Computed values

Ca2MgZn3O6 (space group R3) (-3% (0001) biaxial strain) was studied in HSE06@PBE, where its theoretical band gap equals 3.4 eV.
SnSi2O5 (space group C2/c) was studied in DFT-r2SCAN, where its theoretical band gap equals 3.9 eV.
Within DFT-HSE06, BaY3H5 (space group P4/nmm) is found to have a theoretical band gap of 0.0 eV.
Within DFT-HSE06, Ni(ClO4)2 (space group R-3) is found to have a theoretical band gap of 5.5 eV.
Within DFT-r2SCAN, YbZnIn (space group P63/mmc) is found to have a theoretical band gap of 0.0 eV.
BiMnO2Br (space group P4mm) was studied in r2SCAN+rVV10, where its theoretical band gap equals 0.7 eV.
In4P3As (space group I-42m) (fixed In4P3Sb cell) was studied in DFT-PBEsol (remark: doubtful: the gap is so narrow that the bands may be crossed or inverted), where its theoretical band gap equals 0.0 eV.
Within DFT-r2SCAN, RbAsO2 (space group Pbcm) is found to have a theoretical band gap of 4.3 eV.
Within DD-r2SCANH with spin-orbit coupling, YSeCl (space group Pmmn) is found to have a theoretical band gap of 3.9 eV.
w-BN (space group P63mc) (+4.5% shear strain between [1-100] and [0001]) was studied in GW (G₀W₀@PBE), where its theoretical band gap equals 6.7 eV. When unstrained BN (hexagonal, P63/mmc) is measured, the band gap is 6.4 eV (approximate).
Zn4S2SeTe (space group P3m1) (P3m1 ordering, 40% unlike pairs) was studied in DFT-r2SCAN, where its theoretical band gap equals 0.7 eV.
K2SnI2F2 (space group I4/mmm) was studied in optB86b-vdW, where its theoretical band gap equals 2.2 eV.
Within r2SCAN+rVV10, Bi2Ge7Te10 (space group R3m) is found to have a theoretical band gap of 0.1 eV.
Within DFT-r2SCAN, K3WO3(PO4) (space group C2/m) is found to have a theoretical band gap of 4.6 eV.
Within DFT-PBEsol, pyrite FeS2 (at 15 GPa) is found to have a theoretical band gap of 0.2 eV.
In2GaP2As (space group I-4m2) was studied in HSE06@PBE, where its theoretical band gap equals 1.1 eV.
Mo (space group Im-3m) (+4.5% shear, axes [110] and [001]) was studied in RPBE, where its theoretical band gap equals 0.0 eV. Experiment gives unstrained Mo (Im-3m) a band gap of 0 eV (a metal, no gap).
Within DFT-r2SCAN, LiSi2BO6 (space group P2_1) is found to have a theoretical band gap of 6.1 eV.
Within r2SCAN+rVV10, AgRhF6 (space group R-3) is found to have a theoretical band gap of 0.0 eV.
double perovskite Sr2CdWO6 (space group P2_1/c) was studied in GW (G₀W₀@r2SCAN), where its theoretical band gap equals 5.1 eV.
CdCl2-type CdBr2 (+1.5% uniaxial deformation along [11-20]) was studied in DFT (LDA), where its theoretical band gap equals 2.6 eV. As measured, unstrained CdBr2 (R-3m) has a band gap of 4.5 eV.
Within DFT-PBEsol, Mn6RuPdN2 (space group P4/mmm) (+0.75% (001) biaxial strain) (remark: doubtful) is found to have a theoretical band gap of 0.0 eV.
Li3NbO4 (space group I-43m) was studied in PBE0, where its theoretical band gap equals 6.4 eV.
Within MS2, RbO3Cl (space group R3m) is found to have a theoretical band gap of 5.8 eV.